{"compound": "SrZn₂As₂", "space_group": "P3̄m1, trigonal", "method": "GGA-PBEsol", "entropy at 298.15 K [J/(mol K)]": 187.35}
{"compound": "ordered Ba₀.₂Sr₀.₄Ca₀.₄", "space_group": "P4/mbm, tetragonal", "method": "r²SCAN", "energy above hull [meV/atom]": 57, "cohesive energy [eV/atom]": 1.91, "states at Fermi level [per eV per atom]": 0.96, "unenhanced Sommerfeld coefficient [mJ/(mol K²)]": 2.26, "density [g/cm³]": 2.40}
{"compound": "ScRu2Bi", "space_group": "Fm-3m", "method": "r²SCAN", "energy above hull [meV/atom]": 103, "cohesive energy [eV/atom]": 5.05, "states at Fermi level [per eV per atom]": 0.05, "unenhanced Sommerfeld coefficient [mJ/(mol K²)]": 0.44, "density [g/cm³]": 11.21, "formation energy with spin-orbit coupling [eV/atom]": -0.268}
{"compound": "Ba₄Ag₃Au", "space_group": "Pmm2, orthorhombic", "method": "r²SCAN", "energy above hull [meV/atom]": 5, "cohesive energy [eV/atom]": 2.92, "states at Fermi level [per eV per atom]": 0.76, "unenhanced Sommerfeld coefficient [mJ/(mol K²)]": 14.32, "density [g/cm³]": 6.23, "formation energy with spin-orbit coupling [eV/atom]": -0.391}
{"compound": "melt-quenched amorphous 50.9Ta₂O₅–27.7Ga₂O₃–21.4HfO₂ (mol%)", "method": "r2SCAN+rVV10", "remark": "a learned potential made the glass", "vibrational entropy at 300 K [k_B per atom]": 2.42, "zero-point energy [meV/atom]": 71.4}
{"compound": "YMgPd4Ga2", "space_group": "P4/mmm", "method": "r²SCAN", "energy above hull [meV/atom]": 84, "cohesive energy [eV/atom]": 4.22, "states at Fermi level [per eV per atom]": 0.46, "unenhanced Sommerfeld coefficient [mJ/(mol K²)]": 8.64, "density [g/cm³]": 8.58}
{"compound": "LaHfFe₂", "space_group": "P2/m, monoclinic", "method": "PET-OMat, harmonic, at constant volume, on a structure that the potential relaxed and DFT didn't", "harmonic heat capacity at 298 K by a learned potential [J/(mol K)]": 95.2}
{"compound": "Pd2PbBi", "space_group": "Cm", "method": "r²SCAN", "energy above hull [meV/atom]": 15, "cohesive energy [eV/atom]": 3.60, "states at Fermi level [per eV per atom]": 0.34, "unenhanced Sommerfeld coefficient [mJ/(mol K²)]": 3.24, "density [g/cm³]": 12.34, "formation energy with spin-orbit coupling [eV/atom]": -0.226}
{"compound": "TbPtIn", "space_group": "P6̄2m, hexagonal", "method": "r²SCAN", "remark": "4f levels left out", "energy above hull [meV/atom]": 0.0, "states at Fermi level [per eV per atom]": 0.81, "unenhanced Sommerfeld coefficient [mJ/(mol K²)]": 5.73, "density [g/cm³]": 11.96, "formation energy with spin-orbit coupling [eV/atom]": -1.131}
{"compound": "Ti₄SnSb", "space_group": "P6̄m2, hexagonal", "method": "PBEsol+DMFT", "electronic heat capacity coefficient γ [mJ/(mol K²)]": 27.618}
{"compound": "Zr₇Pt₃", "space_group": "P6₃mc, hexagonal", "method": "r²SCAN", "energy above hull [meV/atom]": 6, "cohesive energy [eV/atom]": 6.43, "states at Fermi level [per eV per atom]": 1.04, "unenhanced Sommerfeld coefficient [mJ/(mol K²)]": 24.6, "density [g/cm³]": 9.39, "formation energy with spin-orbit coupling [eV/atom]": -0.749}
{"compound": "vanadium tetraphosphide (VP₄)", "space_group": "C2/c, monoclinic", "system": "+1.5% biaxial strain in the (100) plane", "method": "PBEsol+DMFT", "electronic heat capacity coefficient γ [mJ/(mol K²)]": 10.310}
{"compound": "LuGaO₃", "space_group": "P6₃cm, hexagonal", "method": "r2SCAN, harmonic, at constant volume", "harmonic heat capacity at 298 K by r2SCAN [J/(mol K)]": 96.5}
{"compound": "ordered Ba₁.₅Sr₀.₅NiBiO₆", "space_group": "P4̄m2, tetragonal", "method": "PBEsol+DMFT", "electronic heat capacity coefficient γ [mJ/(mol K²)]": 3.66}
{"compound": "VWMo", "space_group": "Amm2, orthorhombic", "method": "r²SCAN", "energy above hull [meV/atom]": 10, "cohesive energy [eV/atom]": 6.20, "states at Fermi level [per eV per atom]": 0.42, "unenhanced Sommerfeld coefficient [mJ/(mol K²)]": 2.97, "density [g/cm³]": 12.29, "formation energy with spin-orbit coupling [eV/atom]": -0.098}
{"compound": "Ba₅Au₂O₂", "space_group": "C2/m, monoclinic", "method": "r2SCAN+rVV10", "energy above hull [meV/atom]": 83, "cohesive energy [eV/atom]": 4.24, "states at Fermi level [per eV per atom]": 0.48, "unenhanced Sommerfeld coefficient [mJ/(mol K²)]": 10.17, "density [g/cm³]": 6.65, "formation energy with spin-orbit coupling [eV/atom]": -1.524}
{"compound": "Y₆IrTe₅", "space_group": "C2/m, monoclinic", "method": "r2SCAN+rVV10", "energy above hull [meV/atom]": 0.0, "cohesive energy [eV/atom]": 5.38, "states at Fermi level [per eV per atom]": 0.45, "unenhanced Sommerfeld coefficient [mJ/(mol K²)]": 12.8, "density [g/cm³]": 6.47, "formation energy with spin-orbit coupling [eV/atom]": -1.523}
{"compound": "rhombohedral phosphorus (P)", "lab value": "P (phase not stated): cohesive energy 316.3 kJ/mol (enthalpy of atomisation at 298 K), density 1.82 g/cm³ (300 K)", "method": "r2SCAN+rVV10", "energy above hull [meV/atom]": 59, "cohesive energy [eV/atom]": 3.49, "states at Fermi level [per eV per atom]": 0.13, "unenhanced Sommerfeld coefficient [mJ/(mol K²)]": 0.30, "density [g/cm³]": 3.26}
{"compound": "SrTiGe₃", "space_group": "P6₃/mmc, hexagonal", "method": "r²SCAN", "energy above hull [meV/atom]": 76, "cohesive energy [eV/atom]": 4.16, "states at Fermi level [per eV per atom]": 0.45, "unenhanced Sommerfeld coefficient [mJ/(mol K²)]": 5.25, "density [g/cm³]": 5.58}
{"compound": "VIr₄Ga₃", "space_group": "I4/mmm, tetragonal", "method": "r²SCAN", "energy above hull [meV/atom]": 52, "cohesive energy [eV/atom]": 5.70, "states at Fermi level [per eV per atom]": 0.21, "unenhanced Sommerfeld coefficient [mJ/(mol K²)]": 4.00, "density [g/cm³]": 15.38, "formation energy with spin-orbit coupling [eV/atom]": -0.463}
{"compound": "tetragonal lanthanum dicarbide (LaC2)", "method": "PBEsol, quasi-harmonic to first order, at constant pressure, with the electrons' part, if any", "heat capacity at constant pressure at 300 K by PBEsol [J/(mol K)]": 60.0}
{"compound": "Y2Ni4GeAs3", "space_group": "P-4m2", "method": "r²SCAN", "energy above hull [meV/atom]": 57, "cohesive energy [eV/atom]": 4.77, "states at Fermi level [per eV per atom]": 0.45, "unenhanced Sommerfeld coefficient [mJ/(mol K²)]": 10.6, "density [g/cm³]": 7.48}
{"compound": "La₃Cu₃Au", "space_group": "Imm2, orthorhombic", "method": "r²SCAN", "energy above hull [meV/atom]": 51, "cohesive energy [eV/atom]": 4.18, "states at Fermi level [per eV per atom]": 0.75, "unenhanced Sommerfeld coefficient [mJ/(mol K²)]": 12.32, "density [g/cm³]": 7.89, "formation energy with spin-orbit coupling [eV/atom]": -0.348}
{"compound": "Ba2RuIrGa6", "space_group": "Fm-3m", "method": "r²SCAN", "energy above hull [meV/atom]": 16, "cohesive energy [eV/atom]": 4.00, "states at Fermi level [per eV per atom]": 0.34, "unenhanced Sommerfeld coefficient [mJ/(mol K²)]": 8.0, "density [g/cm³]": 7.23, "formation energy with spin-orbit coupling [eV/atom]": -0.542}
{"compound": "TaNb4Ni4P4", "space_group": "I4/m", "method": "r²SCAN", "energy above hull [meV/atom]": 0.0, "cohesive energy [eV/atom]": 5.98, "states at Fermi level [per eV per atom]": 0.40, "unenhanced Sommerfeld coefficient [mJ/(mol K²)]": 12.3, "density [g/cm³]": 8.76, "formation energy with spin-orbit coupling [eV/atom]": -0.918}
{"compound": "SrIrIn₂", "space_group": "Cmcm, orthorhombic", "method": "r²SCAN", "specific heat at 300 K [J/(g K)]": 0.197, "electrons part of heat capacity [J/(mol K)]": 1.6}
{"compound": "Th₂Mn₁₂P₇", "space_group": "P6̄, hexagonal", "method": "r²SCAN", "energy above hull [meV/atom]": 7, "cohesive energy [eV/atom]": 4.26, "states at Fermi level [per eV per atom]": 0.52, "unenhanced Sommerfeld coefficient [mJ/(mol K²)]": 25.8, "density [g/cm³]": 7.28, "formation energy with spin-orbit coupling [eV/atom]": -0.720}
{"compound": "BaZn₂GaAl", "space_group": "I4mm, tetragonal", "method": "r²SCAN", "energy above hull [meV/atom]": 53, "cohesive energy [eV/atom]": 2.59, "states at Fermi level [per eV per atom]": 0.43, "unenhanced Sommerfeld coefficient [mJ/(mol K²)]": 5.05, "density [g/cm³]": 5.43}
{"compound": "KHoBeF6", "space_group": "P21/m", "method": "r²SCAN", "isochoric heat capacity (50 K) [J/(mol K)]": 40.5, "isochoric heat capacity (100 K) [J/(mol K)]": 93.6, "isochoric heat capacity (200 K) [J/(mol K)]": 153.9, "isochoric heat capacity (298 K) [J/(mol K)]": 180.9, "isochoric heat capacity (600 K) [J/(mol K)]": 210.6, "isochoric heat capacity (1000 K) [J/(mol K)]": 218.7}
{"compound": "melt-quenched amorphous Ga₃₀Ge₂₅Se₃₃Te₁₂", "method": "r2SCAN+rVV10", "remark": "a learned potential made the glass", "vibrational entropy at 300 K [k_B per atom]": 4.65, "zero-point energy [meV/atom]": 27.3}
{"compound": "SRO (SrRuO₃)", "space_group": "P6₃/mmc, hexagonal", "system": "double counting: following, bands: pbesol, kelvin: 600", "lab value": "SrRuO3 (Pnma): Sommerfeld coefficient 30 mJ/(mol K²) (from 1 to 7 K, by relaxation calorimetry, on a polycrystal)", "method": "PBEsol+DMFT at 600 K", "magnetic ions' share of the states at the poorer edge of the gap by DMFT, taken as 0 if there is no gap or a wide band sets it [%]": 0.00, "electronic heat capacity coefficient by DMFT [mJ/(mol K²)]": 21.0}
{"compound": "CaZnAlSbO6", "space_group": "P42/n", "method": "r2SCAN, harmonic, at constant volume", "harmonic heat capacity at 298 K by r2SCAN [J/(mol K)]": 185}